Computed values

formula & symmetry & system & functional & result & observed \\
\hline
Zr3Rh2IrBi3 & P3m1 & start: r²SCAN & G0W0@r2SCAN & min. E_g^dir (G0W0, r2SCAN start) 1.27 eV; energy of the minimum direct gap above E_g in r²SCAN-based G₀W₀ 0.00 eV & - \\
InI & Cmcm & P = 2 GPa & PET-OMAD-S (machine-learned potential) & V/N 31.8 Å³ per atom & InI (Cmcm) at ambient pressure: volume 37.20 Å³/atom (diffraction) \\